DFT results

We ran HSE06 on CsCaHfF₇ (Imma, #74) and found that its computed band gap is 7.68 eV.
When SiC (P3m1, #156) is calculated with HSE06, the computed band gap is 1.53 eV. When SiC (6H, P63mc) is measured, the band gap is 3.03 eV (300 K).
We ran r2SCAN on Na₃LiCl₄ (Pm3̄m, #221) and found that its computed band gap is 6.15 eV.
When monoclinic GaAlO₃ (C2/m, #12) is calculated with r2SCAN+rVV10, the computed band gap is 4.00 eV. As measured, GaAlO3 (alloy, R-3c) has a band gap of 6.45 eV (film, XPS energy-loss onset).
We ran GW (G0W0 from PBE) on rock-salt CaO (Fm-3m) (-1.6% uniaxial strain along [111]) and found that its computed band gap is 5.89 eV. In experiments on unstrained CaO (Fm-3m), the band gap is 7.0 eV.
We ran HSE06@PBE on AlSb and found that its computed band gap is 1.76 eV. Experiment gives AlSb (F-43m) a band gap of 1.58 eV (zincblende, 300 K).
We ran HSE06@PBE on antifluorite K₂PtCl₆ (Fm3̄m, #225) and found that its computed band gap is 3.11 eV.
When SrCaSn (Pnma, #62) is calculated with HSE06, the computed band gap is 0.64 eV.
When CdGeO₃ ilmenite (R3̄, #148) (on the lattice of CdTiO3) is calculated with AM05, the computed band gap is 1.20 eV.
When HfSeI₂ (Pnma, #62) is calculated with HSE06, the computed band gap is 1.81 eV.
When BaVO₃F (Pnma, #62) is calculated with r2SCANh, the computed band gap is 4.26 eV.
When rutile-type RuO₂ (+0.75% uniaxial strain along [110]) is calculated with PBEsol, the computed band gap is 0.00 eV. When unstrained RuO2 (rutile, P42/mnm) is measured, the band gap is 0 eV (metallic, no gap).